Simulation summary

When sulvanite-type Cu3TaSe4 in P-43m is calculated with an optimally tuned hybrid with spin-orbit coupling, the calculated band gap is 2.80 eV. When Cu3TaSe4 (P-43m) is measured, the band gap is 2.35 eV (sulvanite).

We ran HSE06 hybrid DFT on MgCo4O8 in C2 and found that its calculated band gap is 2.61 eV.

When Nd3AgSiS7 in P63 is calculated with r2SCAN meta-GGA (remark: 4f levels left out), the calculated band gap is 2.05 eV.

We ran CAM-B3LYP on tetragonal ThOTe in P4/nmm (single point on the r2SCAN geometry) (remark: it relaxed far from the starting structure) and found that its calculated band gap is 4.07 eV. In the lab, ThOTe (P4/nmm) shows an optical gap of 1.45 eV (at an unstated temperature, by optical absorption, on a single crystal).

When tetragonal copper zirconium selenide (Cu4ZrSe4) in I-42m is calculated with r2SCAN meta-GGA, the calculated band gap is 1.64 eV.

We ran HSE06 hybrid DFT on Na2CdSiS4 in I-4 and found that its calculated band gap is 3.80 eV.

We ran HSE06 hybrid DFT on CoPd6Cu in Fm-3m and found that its calculated band gap is 0.00 eV.

When Ge3C in P-6m2 is calculated with r2SCAN meta-GGA, the calculated band gap is 0.00 eV.

We ran rVV10 on Ca2NiO3Br in P4/nmm and found that its calculated band gap is 0.00 eV.

When orthorhombic Mg(HF2)2 in Fddd is calculated with HSE06 hybrid DFT, the calculated band gap is 9.91 eV.

When monoclinic K3Sc2SbTe6 in C2/m is calculated with HSE06 hybrid DFT, the calculated band gap is 2.14 eV.

We ran HSE06 hybrid DFT on rhombohedral intermetallic Pt2NiAl4 in R-3m and found that its calculated band gap is 0.00 eV.

We ran M06-HF on AgBS2 in I-42d and found that its calculated band gap is 7.86 eV.

When orthorhombic Sr(BH4)2 in Pbcn is calculated with HSE06 hybrid DFT, the calculated band gap is 7.11 eV.

We ran r2SCAN+rVV10 on triclinic C21H15ClO2S in P-1 and found that its calculated band gap is 2.58 eV.

We ran HSE06 hybrid DFT on orthorhombic Na3Dy2(BO3)3 in Amm2 (remark: 4f levels left out) and found that its calculated band gap is 5.64 eV.

When fcc Cu is calculated with HISS, the calculated band gap is 0.00 eV. When it is measured, the band gap is 0 eV (a metal, no gap).

When cubic Cs2FeCdC6N6 in Fm-3m (pressurized to 8 GPa) is calculated with HSE06 hybrid DFT, the calculated band gap is 6.06 eV.

When monoclinic intermetallic HfPd8Ga2 in C2/m is calculated with r2SCAN meta-GGA, the calculated band gap is 0.00 eV.

When Pr5Si2O8(SeO3)3F in P-1 is calculated with r2SCAN meta-GGA (remark: 4f levels left out), the calculated band gap is 4.54 eV.

When tetragonal rubidium gallium hydride (Rb2GaH5) in I4mm is calculated with r2SCAN meta-GGA, the calculated band gap is 1.88 eV.

When monoclinic lithium protactinium uranium selenide (Li3PaU2Se6) in C2/m is calculated with HSE06 hybrid DFT, the calculated band gap is 0.00 eV.

When monoclinic Na4CdGe2Se6 in C2 is calculated with HSE06 hybrid DFT, the calculated band gap is 2.88 eV.

We ran DFT-LDA on trigonal IrSF in P3m1 and found that its calculated band gap is 1.08 eV.